DFT results

We ran r2SCAN+rVV10 on PbGe13O28 (space group Cmmm) and found that its mean atomic volume is 9.6 Å³/atom.

When antifluorite disodium selenide is calculated with DFT-PBEsol, the mean atomic volume is 25.9 Å³/atom. In experiments on Na2Se (Fm-3m), the volume is 26.31 Å³/atom (diffraction).

When tetragonal germanium oxide (+3% biaxial strain in the (001) plane) is calculated with MACE-MPA-0 (machine-learned potential), the mean atomic volume is 10.2 Å³/atom. Experiment gives unstrained GeO2 (P42/mnm) a volume of 9.20 Å³/atom (diffraction).

When Ru2AlGe2 (space group P4/mmm) is calculated with DFT-r2SCAN, the mean atomic volume is 14.8 Å³/atom.

When lead monoxide (PbO) (space group R3m) is calculated with DFT-HSE06, the mean atomic volume is 19.4 Å³/atom. In experiments on PbO (P4/nmm), the volume is 19.64 Å³/atom (2 K, diffraction).

When PbMgTeO6 (space group P312) is calculated with DFT-r2SCAN, the mean atomic volume is 11.8 Å³/atom.

When hexagonal close-packed magnesium metal is calculated with DFT-PBEsol, the mean atomic volume is 22.5 Å³/atom. Experiment gives it a volume of 23.24 Å³/atom (diffraction).

We ran PET-OMAD-S (machine-learned potential) on cubic potassium silicofluoride (at 12 GPa) and found that its mean atomic volume is 11.2 Å³/atom. When K2SiF6 (Fm-3m) at ambient pressure is measured, the volume is 14.99 Å³/atom (diffraction).